Computed values

cubic strontium fluoride | B3LYP | characteristic Debye temperature Θ 369 K [experiment: Debye temperature = 380 K (from elastic constants, ultrasonic elastic constants at low temperature)]
hexagonal CaIr2Ga9 (P6/mmm) | r2SCAN | Ca 3d PDOS at EF (states/eV/Ca atom) 0.16 | Ir 5d PDOS at EF (states/eV/Ir atom) 0.13 | Ga 4s PDOS at EF (states/eV/Ga atom) 0.021 | Ga 4p PDOS at EF (states/eV/Ga atom) 0.12
Li2Ga7 (R3m) | r2SCAN | mean atomic volume 18.9 Å3/atom
trigonal Y3Ag2Ga (P-3m1) | r2SCAN | ε″ (interband, 0.5 eV) 42 | ε″ (interband, 0.75 eV) 33 | ε″ (interband, 1 eV) 17 | ε″ (interband, 1.25 eV) 16 | ε″ (interband, 1.5 eV) 17 | ε″ (interband, 2 eV) 13
MnSb2O6 (P321) | r²SCAN+U | K/μ 2.24 | vl 6.44 km/s | transverse acoustic velocity 3.41 km/s | Debye sound velocity vD 3.81 km/s | characteristic Debye temperature Θ 497 K | minimum lattice thermal conductivity 1.4 W/m·K
HfZr2Rh2NiAl3 (Amm2) | PBEsol | wavenumber of the lowest-lying optical phonon at the Brillouin zone centre (negative if imaginary) 108.3 cm⁻¹
6H-SiC(0001)–ZrCr2 interface | r²SCAN with HSE06 band edges (remark: this method failed its lab check) | φBn 0.64 eV | φBp 2.27 eV
monoclinic terbium tantalate (TbTaO4) (C2/c), at 300 K | r2SCAN | κL 5.7 W/m·K | monoisotopic lattice thermal conductivity 5.7 W/m·K | lattice thermal conductivity of a polycrystal with 100 nm grains 4.1 W/m·K | lattice component of thermal diffusivity 2.2 mm²/s | volumetric heat capacity at constant volume 2.55 MJ/(m³ K) | heat-capacity-weighted anharmonic linewidth-to-frequency ratio in percent 2.2
Ba3Sb2P (P-62m), holes | r²SCAN+SOC (remark: The undoped crystal's own electrons and holes change the coefficient by 10 μV/K or more up to 10¹⁹ per cm³ at 600 K and up to 10²⁰ at 900 K, and the second set's often at heavier doping and lower temperature too. Those values, of which some even have their sign reversed, hang on the gap, and on giving electrons and holes the same relaxation time. r2SCAN usually makes a gap too narrow. HSE06 gives these bands a gap of 0.62 eV) | thermopower at 300 K for a doping level of 1e+18 cm⁻³ 442 μV K⁻¹ | thermopower at 300 K for a doping level of 1e+19 cm⁻³ 249 μV K⁻¹ | thermopower at 300 K for a doping level of 1e+20 cm⁻³ 93 μV K⁻¹ | thermopower at 300 K for a doping level of 1e+21 cm⁻³ 21 μV K⁻¹
FeCr2O4 (Cmcm) | r²SCAN+U | energy above hull (E_hull) 117 meV/atom | D_calc 5.54 g/cm^3 [experiment: FeCr2O4 (chromite, spinel, Fd-3m): density = 5.09 g/cm³ (X-ray density)]
YCo2Si (Cmcm) | r2SCAN | G-modulus 71.9 GPa | E-modulus 183 GPa | Poisson ratio (ν) 0.27 | D_calc 6.32 g/cm^3 | hydrostatic bulk modulus 133 GPa | universal anisotropy index (5G_V/GR + KV/KR − 6) 0.14
tetragonal Tl2EuP4O12 (I-4) | r2SCAN | Eu magnetic moment 6.76 μB
triclinic C8H20Cu3N2O14P4 (P-1) | r²SCAN+rVV10 | average on-site force constant of N 894 N/m | average on-site force constant of H 232 N/m | average on-site force constant of Cu 229 N/m | average on-site force constant of C 779 N/m | average on-site force constant of P 933 N/m | average on-site force constant of O 356 N/m
rhombohedral Au5Sn (R32), at 20 GPa | HISS | density of states within about 0.2 eV of the Fermi energy 0.182 states/eV per atom
orthorhombic Bi3SbS6 (Cmc21) | r²SCAN+rVV10 shifted to the HSE06 gap | calculated absorption threshold measured from the band-gap energy 0.26 eV | lowest photon energy with direct absorption coefficient α_dir ≥ 10 μm⁻¹ 2.10 eV | 589 nm absorption coefficient due to k-conserving transitions 10 per μm | maximum theoretical PV efficiency for a 0.5-micrometer-thick absorber (direct absorption only) 20.3 %
tetragonal yttrium oxytelluride (Y2O2Te) (I4/mmm), oxygen self-interstitial (O_i), in the growth that favours it most | r²SCAN with HSE06 band edges (remark: further charges may be stable) | defect formation energy at mid-gap 1.32 eV
CaSe (R3m) | r²SCAN+rVV10 shifted to the HSE06 gap | lowest photon energy with direct absorption coefficient α_dir ≥ 1 μm⁻¹ 3.79 eV | calculated absorption threshold measured from the band-gap energy 0.66 eV | lowest photon energy with direct absorption coefficient α_dir ≥ 10 μm⁻¹ 3.90 eV | 589 nm absorption coefficient due to k-conserving transitions 0.00 per μm | maximum theoretical PV efficiency for a 0.5-micrometer-thick absorber (direct absorption only) 0.2 %
ThRu (Cmcm) | PBEsol+SOC | electrical resistivity at 300 K 33.0 micro-ohm cm
6H-SiC(0001)–Co interface | r²SCAN with HSE06 band edges (remark: this method failed its lab check) | φBn 1.33 eV | φBp 1.58 eV [experiment: Co on SiC (6H): Schottky barrier for electrons = 1.39 eV (300 K, n-type, linear fit in T, C-V)]
monoclinic MnVS4 (C2/m) | r²SCAN+rVV10 | reflectance at a wavelength of 450 nm 36 % | reflectance at a wavelength of 550 nm 38 % | reflectance at a wavelength of 633 nm 39 % | reflectance at a wavelength of 650 nm 39 %
rhombohedral MgZr3Co8 (R3m) | r2SCAN | number of 4d electrons per zirconium atom in filled states 3.3 | Zr 4d-band center vs. EF (occupied states) -2.60 eV | number of 3d electrons per cobalt atom in filled states 7.8 | Co 3d-band center vs. EF (occupied states) -2.45 eV
monoclinic MgPd2In6 (C2/m) | r2SCAN | absorption cross section per unit volume of a small sphere in water from 400 to 700 nm 12 μm²/μm³ | absorption cross section per unit volume of a small sphere in water from 700 to 1350 nm 2.9 μm²/μm³
Nb4GeC2P (P-6m2) | r2SCAN | mean Bader charge on niobium atoms 1.48 e | mean Bader charge on germanium atoms -0.93 e | mean Bader charge on carbon atoms -1.85 e | mean Bader charge on phosphorus atoms -1.27 e
Heusler Pd2MnGe (Fm-3m) | r2SCAN | wavelength at the reflectance minimum 500 nm | reflectance at the dip 30 %